[r2SCAN+rVV10] tetragonal NH6PO4 [I-42d]: atomic volume = 8 Å3/atom; vs measured: NH6PO4 (P212121): volume = 8.85 Å³/atom (diffraction)